First-principles data

Calculations on KCa7GaSn6Te7O42 (space group P1) with a hybrid's calculation of manganese's light (HSE06 ΔSCF on r²SCAN+U's structure, scaled to measurement) yield a Mn²⁺ emission energy of 1.76 eV.

With a hybrid's calculation of manganese's light (HSE06 ΔSCF on r²SCAN+U's structure, scaled to measurement), we obtain for tetracalcium trialuminate (space group I-43m) (ion: Mn2+, site: Al) a Mn²⁺ emission energy of 2.227 eV.

With a hybrid's calculation of manganese's light (HSE06 ΔSCF on r²SCAN+U's structure, scaled to measurement), we obtain for magnesium hexafluorozirconate (space group P21/c) a Mn²⁺ emission energy of 2.18 eV.

Calculations on ZnSCl2 (space group R3) with a hybrid's calculation of manganese's light (HSE06 ΔSCF on r²SCAN+U's structure, scaled to measurement) yield a Mn²⁺ emission energy of 2.25 eV.

Calculations on CaBi2Se2F4 (space group I4/mmm) with a hybrid's calculation of manganese's light (HSE06 ΔSCF on r²SCAN+U's structure, scaled to measurement) yield a Mn²⁺ emission energy of 2.38 eV.

Calculations on Ca2LaCd2Ge2O8(AsO4) (space group Ibca) with a hybrid's calculation of manganese's light (HSE06 ΔSCF on r²SCAN+U's structure, scaled to measurement) yield a Mn²⁺ emission energy of 1.75 eV.

With a hybrid's calculation of manganese's light (HSE06 ΔSCF on r²SCAN+U's structure, scaled to measurement), we obtain for calcium magnesium nitride (space group P-3m1) (remark: relaxed in a mixed state, so perhaps too high) a Mn²⁺ emission energy of 1.568 eV.

With a hybrid's calculation of manganese's light (HSE06 ΔSCF on r²SCAN+U's structure, scaled to measurement), we obtain for NaMgZnBeScSe5 (space group P1) a Mn²⁺ emission energy of 1.83 eV.